Calculated properties

Formula	Space group	Case	Method	Remark	Result	observed
orthorhombic In3AsSe3	Pmn21, orthorhombic	-	r²SCAN+rVV10	-	stiffness matrix element C44 19.3 GPa; stiffness matrix element C55 23.5 GPa; stiffness matrix element C66 5.6 GPa	-
cubic Cs2KMgF6	Fm-3m, cubic	-	r2SCAN meta-GGA	-	cell volume per atom 18.7 A^3/atom	-
monoclinic Ti3Ru3PtAu	P2/m, monoclinic	-	r2SCAN meta-GGA	-	B0 216 GPa	-
L12 titanium trialuminide	-	-	r2SCAN meta-GGA	-	maximum phonon frequency 367 cm⁻¹; average phonon wavenumber 260 cm⁻¹; Debye temperature from the mean phonon frequency 499 K; maximum phonon gap 0 cm⁻¹; zero-point energy 48.4 meV per atom; constant-volume specific heat capacity at 298 K 0.677 J/g·K	TiAl3 (I4/mmm): Debye temperature 681 K (single crystal, 295 K, from elastic constants, ultrasonic velocities)
tetragonal LaAg8Ga4	I4/mmm, tetragonal	-	r2SCAN meta-GGA	-	number of electrons in occupied 4s states per Ga atom 1.2; occupied Ga 4s band centre relative to EF -6.94 eV; number of electrons in occupied 4p states per Ga atom 2.6; occupied Ga 4p band centre relative to EF -3.49 eV	-
hexagonal SrBi4Si3O13	P63, hexagonal	-	r2SCAN meta-GGA	-	cell volume per atom 13.9 A^3/atom	-
monoclinic Ge2P2S6	P21/c, monoclinic	T = 600 K	r2SCAN meta-GGA	-	median vg of heat-carrying phonons along the direction of lowest κ 1.5 km/s; median relaxation time τ of the heat carriers in the most thermally resistive direction 7.4 ps	-
Ti3GeC2 MAX phase	-	-	OFR2	-	isotropic shear modulus 135 GPa; Young's modulus of a randomly oriented polycrystal 326 GPa; Poisson coefficient ν in the isotropic approximation 0.211; elastic stiffness c11 374 GPa; elastic stiffness c12 99.2 GPa; elastic stiffness c13 101 GPa	shear modulus 142 GPa, Young's modulus 347 GPa (polycrystal, 298 K, resonant ultrasound spectroscopy), Poisson's ratio 0.196 (300 K, resonant ultrasound spectroscopy)
monoclinic WNi5PtCu5	Cm, monoclinic	under 10 GPa	r2SCAN meta-GGA	-	longest Pt bond length in the first coordination shell 2.601 Å; ΔV/V -4.225 %	-
monoclinic ordered Hf0.25Zr0.75O2	P2/m, monoclinic	-	HSE06 hybrid DFT	-	calculated smallest direct gap 5.289 eV	-
orthorhombic Ca2MgAsP	Cmc21, orthorhombic	T = 600 K	r2SCAN meta-GGA	-	median mean free path Λ of thermal energy carriers 14 nm; median group speed of heat-conducting phonon modes 2.8 km/s; median phonon scattering time for heat-carrying modes 4.4 ps	-
orthorhombic Sc4PtAu3	Pmm2, orthorhombic	-	r2SCAN meta-GGA	-	Fermi-level DOS including spin-orbit effects 0.69 per eV per atom	-
tetragonal Sr2RhZn3Ga4	P-4m2, tetragonal	-	r2SCAN meta-GGA	-	cell volume per atom 19.9 A^3/atom	-
BaGa4Se7	Pc	-	r²SCAN+rVV10	-	E_hull 2 meV per atom; cohesive energy 3.80 eV atom⁻¹; density ρ 5.12 g cm⁻³	-
Co2BiO6	P-31m	-	DFT-LDA	-	density of states N(E) averaged over approximately EF ± 0.2 eV 0.666 states/eV per atom; spin polarisation in the vicinity of the Fermi level -47.55 %; maximum local spin moment 0.504 μB	-
hexagonal Hf2Zr3Ir3	P63/mcm, hexagonal	-	r²SCAN with the coupling to phonons	-	linear specific heat coefficient at the r2SCAN level 27.05 mJ/(mol K²)	-
monoclinic C3H6ClN3	P21/c, monoclinic	-	r²SCAN+rVV10	-	number of electrons in occupied 2p states per C atom 2.7; occupied C 2p band center relative to the valence band maximum -4.93 eV; number of electrons in occupied 1s states per H atom 0.6; occupied H 1s band center relative to the valence band maximum -6.69 eV; number of electrons in occupied 2p states per N atom 3.5; occupied N 2p band center relative to the valence band maximum -5.43 eV	-
amorphous 62.1SnO2–26.2Ga2O3–11.7In2O3 (mol%)	-	-	r²SCAN+rVV10	a learned potential made the glass	density ρ 6.191 g cm⁻³; modulus of elasticity 127.302 GPa; average coordination number of the cations 5.349; average nearest-neighbor bond length 2.027 Å; energy of formation ΔEf -1.845 eV atom⁻¹	-
orthorhombic Rb2LiPS4	Fddd, orthorhombic	-	r²SCAN+rVV10	-	m*h,b 1.4 m0; hole effective mass along the a axis 1.5 m0; m*h,∥c 6.2 m0	-
orthorhombic Sc3InO6	Pcca, orthorhombic	-	r2SCAN meta-GGA	-	net spin moment 0.00 μ_B/atom	-
C4H8ClLiO2	P212121	-	r²SCAN+rVV10 shifted to the HSE06 gap	-	photon energy at which the direct absorption coefficient reaches 1 μm⁻¹ 7.20 eV; calculated absorption onset energy minus bandgap 0.13 eV; photon energy at which the direct absorption coefficient reaches 10 μm⁻¹ 7.76 eV; coefficient of direct absorption for 589 nm light 0.00 per μm; ideal solar cell efficiency for a 0.5 μm thick absorber with direct absorption only 0.0 %	-
rhombohedral Cs8HgTl4In6	R3c, rhombohedral	-	r²SCAN+rVV10	-	net spin moment 0.00 μ_B/atom	-
monoclinic Cu2MgSiTeSe3	Cm, monoclinic	-	HSE06 hybrid DFT	-	calculated E_gap 1.79 eV	-
hexagonal ScAgAl	P63/mmc, hexagonal	-	r2SCAN meta-GGA	-	B0 90 GPa	-